Computed values

Experiment gives unstrained InSbSe3 (α, orthorhombic) a band gap of 1.1 eV.
Task: estimate the GW (G0W0 from HSE06) result for orthorhombic InSbSe3 (Cmc2_1) (-1.5% [100] uniaxial strain).
Answer: calculated band gap 0.90 eV

Task: estimate the r2SCAN result for hexagonal CdCuDy (P-62m) (remark: 4f levels left out).
Answer: calculated band gap 0.00 eV

Task: estimate the M06-2X result for orthorhombic Ga4Se4TeS (Pmm2).
Answer: calculated band gap 5.19 eV

Q: What does r2SCAN give for monoclinic Pt2MgSi2 (C2/m)?
A: The calculated band gap is 0.00 eV.

Task: estimate the LDA result for the (110) surface of IrRh (Pmmn) (4.4 Å film).
Answer: calculated band gap 0.00 eV

Q: What does HSE06 give for orthorhombic MnCr14V (Cmmm)?
A: The calculated band gap is 0.00 eV.

Q: What does HSE06 give for NaBC2O6 (I-42d)?
A: The calculated band gap is 6.83 eV.

Task: estimate the HSE06 result for Zr2Cr3Fe (Amm2).
Answer: calculated band gap 0.00 eV

Q: What does LDA give for rhombohedral MgCN2 (R-3m) (under 4 GPa pressure)?
A: The calculated band gap is 3.63 eV.

Q: What does r2SCAN give for orthorhombic Zr5Ge2As2 (Cmce)?
A: The calculated band gap is 0.00 eV.

Task: estimate the HSE06 result for monoclinic Ga4Al4As6BiSb (Pm).
Answer: calculated band gap 0.20 eV

Q: What does r²SCAN+D4 give for Sb3AsTe6 (Cm)?
A: The calculated band gap is 0.39 eV.

Task: estimate the HSE06 result for orthorhombic W2Na2O7 (Cmce).
Answer: calculated band gap 5.42 eV

Task: estimate the HSE06 result for C26H32N2O8 (P-1).
Answer: calculated band gap 4.25 eV

Q: What does SCAN+rVV10 give for rhombohedral GaPdCaGe (R3m)?
A: The calculated band gap is 0.00 eV.

Q: What does GLLB-SC give for MgCd2S3 (I-4m2)?
A: The calculated band gap is 3.27 eV.

In experiments on LaBiOSeS (P4/nmm), the band gap is 0.5 eV (polycrystal, diffuse reflectance).
Task: estimate the HSE06 result for LaBiOSeS (P4/nmm).
Answer: calculated band gap 1.06 eV

Task: estimate the HSE06 result for FrGaGe (P-6m2).
Answer: calculated band gap 0.13 eV

Task: estimate the r²SCAN+rVV10 result for triclinic O2SbCl2F6 (P-1).
Answer: calculated band gap 1.08 eV

Task: estimate the HSE06 result for BeGa2Te4 (I-4) (+2% biaxial strain in the (001) plane).
Answer: calculated band gap 1.68 eV

Task: estimate the rev-vdW-DF2 result for trigonal Pt2V2Se5Te3 (P3m1) (AFM, alternating (0001) planes).
Answer: calculated band gap 0.00 eV

Q: What does HSE06 give for monoclinic CsSbTe4 (P2_1/m)?
A: The calculated band gap is 0.00 eV.

Q: What does HSE06 give for tetragonal HgAg2GeSe4 (I-4)?
A: The calculated band gap is 0.83 eV.

Q: What does HSE06 give for tetragonal SnPt2MgSr (I-4m2)?
A: The calculated band gap is 0.00 eV.

Q: What does DD-RSH-CAM with spin-orbit coupling give for stillwellite-type BaBAsO5?
A: The calculated band gap is 8.25 eV.

Task: estimate the HISS result for rhombohedral Lu2TeS (R-3m).
Answer: calculated band gap 0.00 eV

Q: What does HSE06 give for CuZn2Ga (P63/mmc) (on the lattice of RhZn2Ga)?
A: The calculated band gap is 0.00 eV.

Q: What does r2SCAN give for monoclinic Au9Pt3La (C2/m)?
A: The calculated band gap is 0.00 eV.

Task: estimate the HSE06 result for Pd2OF2 (I41/amd).
Answer: calculated band gap 2.92 eV

Q: What does PBE0+SOC give for orthorhombic Al4InPAs4 (Imm2)?
A: The calculated band gap is 2.54 eV.

Q: What does r2SCAN give for tetragonal WGaInO6 (P-42_1m)?
A: The calculated band gap is 1.94 eV.

Q: What does GW (G0W0 from r²SCAN) give for triclinic NbSbF10 (P-1)?
A: The calculated band gap is 9.75 eV.